Calculated properties

Task: estimate the r2SCAN result for Li5ReN4 (space group Pmmn).
Answer: average Bader volume of Li 3.2 Å^3, average Bader volume of Re 13.1 Å^3 and average Bader volume of N 19.6 Å^3

Q: What does r2SCAN+U give for CaCrO(PO4) (space group C2/c)?
A: The distance to the convex hull is 65 meV per atom and the mass density is 3.76 g/cc.

Q: What does r2SCAN with spin–orbit coupling give for monoclinic Ba₃Se₂S (space group #15)?
A: The valence-band ΔSO is 0.34 eV, the magnitude of the valence-band spin splitting is 0.00 meV, the spin-splitting parameter α of the valence band is 0.00 eV Å, the conduction-band spin splitting is 0.00 meV and the conduction band spin splitting parameter αc is 0.00 eV Å.

Task: estimate the r2SCAN+rVV10 result for monoclinic MgGaTe₃ (space group #11).
Answer: size of the Ga NMR quadrupolar coupling CQ 15.6 MHz and maximum gallium nuclear quadrupole resonance (NQR) frequency 7.82 MHz

Task: estimate the HSE06, corrected for spin-orbit coupling result for wolframite-type MgWO4 (space group P2/c).
Answer: theoretical VBM–CBM gap 4.94 eV
Experiment gives it a band gap of 4.95 eV (77 K, excitation threshold of thermally stimulated luminescence).

Task: estimate the r2SCAN+D3(BJ) result for Li substituting for Nb in 2H-NbS2 (space group P63/mmc) (1 in 8).
Answer: electronic DOS in a window of about ±0.4 eV centered on the Fermi energy 0.575 states/eV per atom

Task: estimate the r2SCAN result for rhombohedral Pd₃PtAl₃Ge (space group #146).
Answer: average partial charge on palladium by Bader partitioning -1.25 e, average partial charge on platinum by Bader partitioning -2.29 e, average partial charge on aluminum by Bader partitioning 1.94 e and average partial charge on germanium by Bader partitioning 0.23 e

Q: What does r2SCAN give for monoclinic KCr₃S₅ (space group #12) (at 600 K)?
A: The median group velocity vg of the heat carriers in the direction of maximum thermal conductivity is 2.2 km/s and the median τ of heat-carrying phonons along the κ_max direction is 2.9 ps.

Q: What does r2SCAN give for filled skutterudite SrOs₄Sb₁₂?
A: The modulus of rigidity is 52.3 GPa, the tensile modulus is 135 GPa, the lateral contraction ratio ν is 0.29, the mass density is 9.28 g/cc, the bulk modulus (K) is 107 GPa and the universal elastic anisotropy index is 0.40.

Q: What does PET-MAD-S 1.6 (machine-learned potential) give for trigonal SbGa₃N₂As₂ (space group #156) (remark: doubtful: this method may have relaxed the cell to another structure than the given one; without LO-TO splitting)?
A: The highest Γ-point phonon frequency is 623 1/cm.

Q: What does r2SCAN+rVV10 give for monoclinic MnSbSe₄ (space group #10) (at 300 K)?
A: The median group velocity vg of the heat carriers in the direction of maximum thermal conductivity is 1.8 km/s and the median τ of heat-carrying phonons along the κ_max direction is 13 ps.

Q: What does r2SCAN give for monoclinic TiTa₃N₆ (space group #14)?
A: The formation enthalpy is -1.35 eV/atom.

Q: What does r2SCAN give for monoclinic Y₁₀Al₄Ge₁₁ (space group #12)?
A: The Drude plasma energy ħΩ_p is 3.32 eV, the square root of the mean-square Fermi velocity is 4.54 ×10⁵ m/s, the product of electrical resistivity ρ and carrier mean free path λ is 21.9 ×10⁻¹⁶ Ω m², the minimum plasma energy ħω_p is 2.40 eV, the maximum plasma frequency is 4.09 eV and the ρ × λ (best axis) is 16.1 ×10⁻¹⁶ Ω m².

Q: What does r2SCAN+rVV10 give for the (01-18) surface of Cs3TlI4 (space group R-3m)?
A: The surface ionization energy is 5.33 eV.

Q: What does r2SCAN+rVV10 give for monoclinic Rb₃CrPu₂Se₆ (space group #12)?
A: The μ_Cr is 3.12 Bohr magnetons and the μ_Pu is 4.81 Bohr magnetons.

Q: What does r2SCAN+D3(BJ)-ATM give for monoclinic CdSn₂I₆ (space group #12)?
A: The CBM effective mass is 0.42 mₑ.

Task: estimate the r2SCAN result for Ru2ZrSb (space group I4/mmm).
Answer: modulus of rigidity 52 GPa and tensile modulus 143 GPa

Task: estimate the HSE06 result for the neutral Sr vacancy (V_Sr) in monoclinic Sr₂Nb₂O₇ (space group #12) (33-atom cell).
Answer: theoretical max. energy gap near EF 2.924 eV, theoretical E_gap (HOMO-LUMO) 2.461 eV, total magnetization of the cell 2 Bohr magnetons and largest atomic spin magnetic moment 0.817 Bohr magnetons
Experimentally, undoped Sr2Nb2O7 ((110) layered perovskite, Cmc21) has a band gap of 4.1 eV.

Q: What does HSE06 with spin–orbit coupling give for tetragonal ThAl₄C₄ (space group #87)?
A: The S_undoped(300 K) is -238 μV K⁻¹, the S_undoped(600 K) is -142 μV K⁻¹ and the S_undoped(900 K) is -94 μV K⁻¹.

Task: estimate the r2SCAN result for triclinic Sr₂Sc₂(B₂O₅)(BO₃)₂ (space group #2).
Answer: average phonon frequency of the Sr atoms 134 1/cm, average phonon frequency of the Sc atoms 288 1/cm, average phonon frequency of the B atoms 890 1/cm and average phonon frequency of the O atoms 481 1/cm

Task: estimate the PBEsol with spin–orbit coupling result for tetragonal Ta₈W (space group #139).
Answer: temperature coefficient of resistance (TCR) at 300 K 0.35 % per K, resistivity ρ at T = 77 K 2.9 μΩ cm, ρ_wire (8 nm, 300 K, best of three axes) 17 μΩ cm, current-weighted carrier mean free path ℓ (300 K) 4.0 nm, Drude momentum relaxation time at 300 K 6.3 fs and electronic thermal conductivity from the Wiedemann–Franz law at 300 K 45 W/(m·K)

Q: What does r2SCAN give for hexagonal ordered ZrAuGa₀.₅Al₀.₅ (space group #187)?
A: The ρλ product along [001] is 9.408 10⁻¹⁶ Ω m².

Task: estimate the HSE06 result for C6O3N6 (space group P21).
Answer: theoretical direct band gap 3.91 eV and theoretical E_gap with SO coupling 3.75 eV

Q: What does revTPSS give for rock-salt BaO (space group #225)?
A: The elastic tensor component C33 is 129 GPa, the elastic tensor component C44 is 32.6 GPa and the elastic tensor component C66 is 32.6 GPa.
Measurements on it find a C44 of 34 GPa (NaCl structure).

Q: What does r2SCAN give for orthorhombic Y₃MgAgAu₂Al₂ (space group #38) (remark: metallic, and in good metals electrons carry most of the heat)?
A: The B/G ratio is 2.35, the longitudinal sound velocity is 4.33 km/s, the transverse acoustic velocity is 2.26 km/s, the average speed of sound is 2.53 km/s, the TD is 270 K and the κ_min is 0.64 W/(m·K).

Task: estimate the r2SCAN result for tetragonal MgIn₂GeN₄ (space group #121).
Answer: mean atomic volume 13.6 Å3/atom

Task: estimate the r2SCAN result for tetragonal Tl₂InBr₄Cl (space group #107) (on the lattice of Cs2InBr4Cl).
Answer: average nearest-neighbor distance 2.757 Å and average nearest-neighbor distance at the 10-coordinate Tl site 3.892 Å

Task: estimate the r2SCAN result for tetragonal ordered Zr₀.₂Ti₀.₈ (space group #87).
Answer: ε2^inter(0.5 eV) 103, ε2^inter(0.75 eV) 47, ε2^inter(1 eV) 39, ε2^inter(1.25 eV) 34, ε2^inter(1.5 eV) 26 and ε2^inter(2 eV) 19

Q: What does r2SCAN give for cubic Tb₃Al (space group #221) (remark: 4f moments left out; the magnetic order is undecided)?
A: The highest magnetic moment on any atom is 0.16 Bohr magnetons, the magnetization is 0.08 T, the abs((N_↑ − N_↓)/(N_↑ + N_↓)) at EF is 5 % and the energy of the lowest non-ferromagnetic order relative to the ferromagnetic state is 2 meV per magnetic atom.

Q: What does HSE06 give for the Nb-vacancy pair (Nb_Sn–V_O) in rutile SnO₂?
A: The binding energy Eb (energy released on pairing) for Fermi energy at the valence band edge is -0.56 eV, the binding energy Eb (energy released on pairing) for Fermi energy at mid-gap is -0.56 eV, the binding energy Eb (energy released on pairing) for Fermi energy at the conduction band edge is -0.23 eV and the binding energy Eb (energy released on pairing) for neutral defects is -0.23 eV.

Task: estimate the r2SCAN with HSE06's shift result for a-Sn₀.₇₅Zn₀.₂₅O₁.₇₅ (remark: a learned potential made the glass).
Answer: RI at 633 nm 2.092

Task: estimate the r2SCAN result for hexagonal MoGe₂ (space group #180).
Answer: bulk modulus K 178 GPa